First-principles data

## VCo3 (space group Pm-3m, #221)
r2SCAN results
average volume per atom: 11 Å³ per atom
lab value: VCo3 (P6/mmm): volume 11.21 Å³/atom (diffraction)

## Sr3P2 (space group P-3m1, #164)
r2SCAN+rVV10 results
stiffness coefficient c11: 76.6 GPa
stiffness coefficient c12: 35.4 GPa
stiffness coefficient c13: 33.9 GPa
stiffness coefficient c33: 29.7 GPa
stiffness coefficient c44: 33.9 GPa
stiffness coefficient c14: -10.1 GPa

## ordered K0.6Na0.4I (space group Immm, #71)
r2SCAN shifted to the HSE06 gap + spin-orbit coupling results
refractive index na at 589 nm: 1.81
RI at 589 nm (along b): 1.81
refractive index at 589 nm for light polarized along c: 1.82

## Ca2BiGaO6 (space group P2_1/c, #14)
r2SCAN shifted to the HSE06 gap results
direct absorption edge (α = 1 μm⁻¹): 2.89 eV
theoretical absorption onset energy minus bandgap: 0.14 eV
direct absorption edge (α = 10 μm⁻¹): 3.18 eV
absorption coefficient at 589 nm from direct transitions: 0.00 per μm
limiting efficiency of a 0.5-micrometre-thick solar cell based on the direct absorption spectrum: 5.7 %

## LiMnO4·3H2O (space group P6_3mc, #186)
HSE06 results
optical dielectric constant: 2.81
refractive index: 1.68
birefringence: 0.076
reflectance in the transparent region below the gap: 0.064
electronic polarizability: 11.8 Å³ per formula unit

## Hf2AlC MAX phase (space group P63/mmc), (10-10) surface, 5.6 Å film
r2SCAN results
specific surface energy: 2.4 J m⁻²

## Cs2Al2P2S (space group C2/m), (110) surface, 11.2 Å film
LDA results
theoretical min. direct gap: 1.962 eV

## Cs2TeCl6(100)/SrMoO4(001) stack
r2SCAN+rVV10 with HSE06 band edges results
VBM of Cs2TeCl6 relative to SrMoO4: 1.54 eV
CBM of Cs2TeCl6 relative to SrMoO4: -0.451 eV

## MnAl5 (space group I4/mcm, #140)
r2SCAN results
ΔHf: -0.1 eV per atom

## LiBiS2 (space group R-3m, #166)
G0W0 with spin-orbit coupling results
theoretical Eg: 1.4 eV

## BiCu2AlSe4 (space group I-42m)
r2SCAN and r2SCAN+rVV10 results
remark: signs depend on the cell's orientation
electronic contribution to the electro-optic coefficient r41: 2.01 pm/V
electronic contribution to the electro-optic coefficient r63: 1.66 pm/V

## half-Heusler LiCdSb(110) slab
r2SCAN results
specific surface energy: 0.4 J m⁻²

## Sr8Sb5I (space group I-4, #82)
r2SCAN+rVV10 results
conduction-band effective mass: 1.30 mₑ

## C3H2KN5O5 (space group P2_1/c, #14)
r2SCAN+rVV10 results
N 2p orbital occupancy per atom: 2.9
DOS-weighted average of E − E_VBM over occupied N 2p states: -5.58 eV
H 1s orbital occupancy per atom: 0.5
DOS-weighted average of E − E_VBM over occupied H 1s states: -8.10 eV

## Ca2Pt4Zn3In (space group P-4m2, #115)
r2SCAN results
Fermi-level density of states g(EF) in the presence of SOC: 0.34 per eV per atom

## Sr6SbP2Cl3 (space group C2/m)
r2SCAN+rVV10 results
theoretical Eg: 1.1 eV